Simulation summary

* CdHfBr6 (R3, rhombohedral): HSE06+D3 formation energy -1.32 eV/atom
* fcc iridium (Fm-3m, cubic): r2SCAN meta-GGA bulk modulus B_0 378 GPa [measured: bulk modulus = 362 GPa]
* SiGe (P-3m1), +3.6% uniaxial strain along [0001]: GFN1-xTB (tight binding) mean atomic volume 23.6 Å³ per atom
* Co2NiSi6 (P-3m1), neutral Si vacancy (next to 4 Co), 36-atom cell: DFT (PBEsol) (remark: doubtful: the result may have an error that comes from the set-up or the analysis) average outward displacement of the defect's nearest neighbors -0.046 Å
* S2O3F4 (P1, triclinic): r²SCAN+D4 calculated band gap 4.26 eV
* RbPt4Sn4 (I4/m, tetragonal), NSP calculation: r2SCAN meta-GGA mean atomic volume 24.4 Å³ per atom
* Cs2PtS2 (Immm, orthorhombic): HSE06 hybrid DFT calculated direct band gap 2.74 eV
* iron arsenide sulfide (P21, monoclinic): r2SCAN meta-GGA crystal density 6.30 g/cm^3, energy above the convex hull of competing phases 14 meV atom⁻¹, E_coh 3.85 eV/atom [measured: FeAsS (arsenopyrite, P21/c): density = 6.162 g/cm³ (X-ray density)]
* double perovskite Ca2MnWO6: r2SCAN meta-GGA highest magnetic moment on any atom 4.10 Bohr magnetons, net magnetization 0.00 T, energy of the lowest non-ferromagnetic order relative to the ferromagnetic state -20 meV per magnetic atom [measured: ordered moment = 4.91 μB (for Mn, 1.9 K, neutron powder diffraction)]
* zincblende gallium monoarsenide (F-43m, cubic): DFT (PBEsol) direction-averaged lattice contribution to the thermal conductivity at 300 K 36.70 W m-1 K-1, lattice thermal conductivity (κ_xx + κ_yy + κ_zz)/3 at 300 K with one isotope per element 37.45 W m-1 K-1 [measured: thermal conductivity = 46 W/(m K) (typical value)]
* Tl2MnF6 (P4/nmm, tetragonal): HSE06 hybrid DFT highest magnetic moment on any atom 4.18 Bohr magnetons, net magnetization 0.00 T, energy of the lowest non-ferromagnetic order relative to the ferromagnetic state -12 meV per magnetic atom
* HfPtSi (F-43m, cubic): HSE06 hybrid DFT calculated E_g^dir 2.841 eV
* ordered AlP0.5As0.5 (P3m1, trigonal), shear strain of +1.2% between the [1-100] and [0001] directions: MACE-MPA-0 (machine-learned potential) strain-induced change in total energy 0.303 meV atom⁻¹, shear stress 0.365 GPa
* TiWC2 (P63/mmc, hexagonal), wavelength: 633, thickness: 10: r2SCAN meta-GGA CIE 1976 a,b chroma 9, flat-surface solar absorptance 47 %, luminous transmittance in daylight (10 nm film) 15 %, hyperbolic bandwidth 0.00 eV, ΔR between polarizations at 633 nm 2 points
* manganese(II) tellurite (Pnma, orthorhombic): r²SCAN with spin-orbit coupling spin canting angle 0.78 deg, net canted moment per magnetic ion 0.066 Bohr magnetons
* ordered Ge0.25Si0.75O2 (Cmmm, orthorhombic): HSE06@PBE calculated band gap 5.55 eV
* Sn5SiGe6 (P31m, trigonal): DFT (PBEsol) calculated E_gap (HOMO-LUMO) 0.000 eV
* disodium telluride (Fm-3m, cubic), pressurized to 2 GPa: AM05 hole conductivity effective mass (directional harmonic mean) 0.637 m_0
* K4BeP2 (R-3m, rhombohedral): DFT (PBEsol) single-crystal elastic constant C33 48.39 GPa, single-crystal elastic constant C44 4.65 GPa, ν (Hill average) 0.300, speed of sound (longitudinal, polycrystalline) 4.229 km s⁻¹, aggregate shear-wave velocity V_S 2.262 km s⁻¹, Debye temperature derived from elastic moduli 238.5 K
* YGa3S6 (R3, rhombohedral): r2SCAN meta-GGA formation energy -1.12 eV/atom
* SnSi2CGe2 (P3m1, trigonal), (11-20) surface plane, 3.8-Å-thick slab: HSE06 hybrid DFT calculated E_g^dir 1.371 eV
* rock-salt CaS (Fm-3m): PBE+D3(BJ) mean atomic volume 22.4 Å³ per atom [measured: volume = 23.03 Å³/atom (diffraction)]
* Al2TeO6 (R3, rhombohedral): HSE06 hybrid DFT calculated band gap 4.81 eV
* orthorhombic erbium cobaltate: HSE06 hybrid DFT (remark: 4f levels left out) calculated band gap 3.21 eV